Simulation summary

[DFT (r2SCAN)] B2 CoSi, T/K = 600 (remark: These force constants put the top of the spectrum at 397 cm⁻¹, where frozen waves give 421, so the fit is doubtful; metallic, and in good metals electrons carry most of the heat; the lattice part leaves out scattering by electrons, so may be too high): lattice thermal conductivity = 5.1 W/(m K), isotopically pure lattice thermal conductivity = 5.1 W/(m K), lattice thermal conductivity in 100 nm grains = 4.6 W/(m K), lattice thermal diffusivity = 1.3 mm²/s, isochoric heat capacity = 3.79 MJ/(m³ K), heat capacity weighted anharmonic linewidth percent of frequency = 3.1
[DFT (r2SCAN)] TiAuAl [F-43m], T/K = 600: lattice thermal conductivity = 11 W/(m K), isotopically pure lattice thermal conductivity = 12 W/(m K), lattice thermal conductivity in 100 nm grains = 6.6 W/(m K), lattice thermal diffusivity = 5.3 mm²/s, isochoric heat capacity = 2.17 MJ/(m³ K), heat capacity weighted anharmonic linewidth percent of frequency = 1.2
[r2SCAN+U] CoTi4(PO4)6 [R-3], T/K = 600: lattice thermal conductivity = 1.8 W/(m K), isotopically pure lattice thermal conductivity = 1.8 W/(m K), lattice thermal conductivity in 100 nm grains = 1.7 W/(m K), lattice thermal diffusivity = 0.62 mm²/s, isochoric heat capacity = 2.84 MJ/(m³ K), heat capacity weighted anharmonic linewidth percent of frequency = 6.4
[DFT (r2SCAN)] calcite-type YbBO3, T/K = 300: lattice thermal conductivity = 5.8 W/(m K), isotopically pure lattice thermal conductivity = 6.0 W/(m K), lattice thermal conductivity in 100 nm grains = 3.9 W/(m K), lattice thermal diffusivity = 2.4 mm²/s, isochoric heat capacity = 2.40 MJ/(m³ K), heat capacity weighted anharmonic linewidth percent of frequency = 2.0
[r2SCAN+rVV10] ordered CdSe0.75S0.25 [Pmn2_1], T/K = 300: lattice thermal conductivity (a) = 4.4 W/(m K), lattice thermal conductivity (b) = 4.3 W/(m K), lattice thermal conductivity (c) = 4.8 W/(m K)
[r2SCAN+rVV10] Cs3Sr2UTe6 [C2/m], at 300 K: lattice thermal conductivity = 1.2 W/(m K), isotopically pure lattice thermal conductivity = 1.2 W/(m K), lattice thermal conductivity in 100 nm grains = 0.91 W/(m K), lattice thermal diffusivity = 1.2 mm²/s, isochoric heat capacity = 0.97 MJ/(m³ K), heat capacity weighted anharmonic linewidth percent of frequency = 1.9
[DFT (r2SCAN)] 2H-YCuO2, T/K = 600: lattice thermal conductivity = 9.4 W/(m K), isotopically pure lattice thermal conductivity = 9.4 W/(m K), lattice thermal conductivity in 100 nm grains = 5.6 W/(m K), lattice thermal diffusivity = 3.7 mm²/s, isochoric heat capacity = 2.55 MJ/(m³ K), heat capacity weighted anharmonic linewidth percent of frequency = 4.1
[DFT (r2SCAN)] Y2Si2O7 [P2_1/m], T/K = 300: lattice thermal conductivity = 7.4 W/(m K), isotopically pure lattice thermal conductivity = 7.4 W/(m K), lattice thermal conductivity in 100 nm grains = 4.6 W/(m K), lattice thermal diffusivity = 3.4 mm²/s, isochoric heat capacity = 2.21 MJ/(m³ K), heat capacity weighted anharmonic linewidth percent of frequency = 1.5; vs experimental value: Y2Si2O7 (C2/m): thermal conductivity = 6.5 W/(m K) (polycrystal, 295 K, TDTR on single grains)
[DFT (r2SCAN)] Na2HPO4 [P21/c], at 300 K: lattice thermal conductivity = 1.5 W/(m K), isotopically pure lattice thermal conductivity = 1.5 W/(m K), lattice thermal conductivity in 100 nm grains = 1.4 W/(m K), lattice thermal diffusivity = 0.63 mm²/s, isochoric heat capacity = 2.36 MJ/(m³ K), heat capacity weighted anharmonic linewidth percent of frequency = 5.2
[DFT (r2SCAN)] Pb2UTeO8 [P21/c], at 600 K: lattice thermal conductivity (a) = 1.3 W/(m K), lattice thermal conductivity (b) = 1.4 W/(m K), lattice thermal conductivity (c) = 1.3 W/(m K)
[r2SCAN+U] LiCoF4 [P2_1/c], T/K = 300: lattice thermal conductivity = 3.5 W/(m K), isotopically pure lattice thermal conductivity = 3.5 W/(m K), lattice thermal conductivity in 100 nm grains = 3.2 W/(m K), lattice thermal diffusivity = 1.1 mm²/s, isochoric heat capacity = 3.21 MJ/(m³ K), heat capacity weighted anharmonic linewidth percent of frequency = 5.2
[DFT (r2SCAN)] CdZnSi2As4 [I-4], T/K = 600: lattice thermal conductivity = 4.9 W/(m K), isotopically pure lattice thermal conductivity = 5.0 W/(m K), lattice thermal conductivity in 100 nm grains = 2.6 W/(m K), lattice thermal diffusivity = 2.8 mm²/s, isochoric heat capacity = 1.78 MJ/(m³ K), heat capacity weighted anharmonic linewidth percent of frequency = 1.6
[r2SCAN+rVV10] GeSeS [Pmm2], T/K = 600: lattice thermal conductivity = 7.8 W/(m K), isotopically pure lattice thermal conductivity = 8.0 W/(m K), lattice thermal conductivity in 100 nm grains = 6.1 W/(m K), lattice thermal diffusivity = 4.7 mm²/s, isochoric heat capacity = 1.67 MJ/(m³ K), heat capacity weighted anharmonic linewidth percent of frequency = 2.2
[r2SCAN+rVV10] Cs2SiSe4 [C2/m], T/K = 300: lattice thermal conductivity = 0.54 W/(m K), isotopically pure lattice thermal conductivity = 0.54 W/(m K), lattice thermal conductivity in 100 nm grains = 0.46 W/(m K), lattice thermal diffusivity = 0.49 mm²/s, isochoric heat capacity = 1.11 MJ/(m³ K), heat capacity weighted anharmonic linewidth percent of frequency = 3.7
[DFT (r2SCAN)] KNaSi2O5 [P2_1/c], T/K = 300: lattice thermal conductivity (a) = 3.3 W/(m K), lattice thermal conductivity (b) = 1.4 W/(m K), lattice thermal conductivity (c) = 1.4 W/(m K)
[r2SCAN+U] CrAsO4 [Pnma], T/K = 300: lattice thermal conductivity = 18 W/(m K), isotopically pure lattice thermal conductivity = 18 W/(m K), lattice thermal conductivity in 100 nm grains = 9.7 W/(m K), lattice thermal diffusivity = 6.9 mm²/s, isochoric heat capacity = 2.56 MJ/(m³ K), heat capacity weighted anharmonic linewidth percent of frequency = 1.1
[r2SCAN+rVV10] AgCrP2Se6 [C2], T/K = 300: lattice thermal conductivity = 0.89 W/(m K), isotopically pure lattice thermal conductivity = 0.90 W/(m K), lattice thermal conductivity in 100 nm grains = 0.62 W/(m K), lattice thermal diffusivity = 0.55 mm²/s, isochoric heat capacity = 1.62 MJ/(m³ K), heat capacity weighted anharmonic linewidth percent of frequency = 5.9
[r2SCAN+U] Co2B2O5 [P-1], T/K = 300: lattice thermal conductivity = 5.8 W/(m K), isotopically pure lattice thermal conductivity = 5.9 W/(m K), lattice thermal conductivity in 100 nm grains = 4.0 W/(m K), lattice thermal diffusivity = 2.1 mm²/s, isochoric heat capacity = 2.71 MJ/(m³ K), heat capacity weighted anharmonic linewidth percent of frequency = 2.4
[DFT (r2SCAN)] La6TeO12 [R-3], at 300 K: lattice thermal conductivity = 4.5 W/(m K), isotopically pure lattice thermal conductivity = 4.5 W/(m K), lattice thermal conductivity in 100 nm grains = 2.9 W/(m K), lattice thermal diffusivity = 2.1 mm²/s, isochoric heat capacity = 2.12 MJ/(m³ K), heat capacity weighted anharmonic linewidth percent of frequency = 2.0
[DFT (r2SCAN)] ordered Hf0.25Zr0.75O2 [I-42m], T/K = 300: lattice thermal conductivity = 3.6 W/(m K), isotopically pure lattice thermal conductivity = 3.6 W/(m K), lattice thermal conductivity in 100 nm grains = 3.4 W/(m K), lattice thermal diffusivity = 1.3 mm²/s, isochoric heat capacity = 2.79 MJ/(m³ K), heat capacity weighted anharmonic linewidth percent of frequency = 6.0
[r2SCAN+rVV10] Yb(OH)2Cl [Pnma], T/K = 300: lattice thermal conductivity (a) = 2.0 W/(m K), lattice thermal conductivity (b) = 7.8 W/(m K), lattice thermal conductivity (c) = 4.5 W/(m K)
[DFT (r2SCAN)] Sr2P2S6 [P2_1/c], T/K = 300: lattice thermal conductivity (a) = 1.6 W/(m K), lattice thermal conductivity (b) = 1.7 W/(m K), lattice thermal conductivity (c) = 1.9 W/(m K)
[DFT (r2SCAN)] Ho2O2(SO4) [C2/c], T/K = 300: lattice thermal conductivity = 4.1 W/(m K), isotopically pure lattice thermal conductivity = 4.1 W/(m K), lattice thermal conductivity in 100 nm grains = 3.3 W/(m K), lattice thermal diffusivity = 1.6 mm²/s, isochoric heat capacity = 2.52 MJ/(m³ K), heat capacity weighted anharmonic linewidth percent of frequency = 1.7
[DFT (r2SCAN)] CaRu2O6 [Pnma], at 300 K: lattice thermal conductivity (a) = 6.1 W/(m K), lattice thermal conductivity (b) = 9.5 W/(m K), lattice thermal conductivity (c) = 6.3 W/(m K)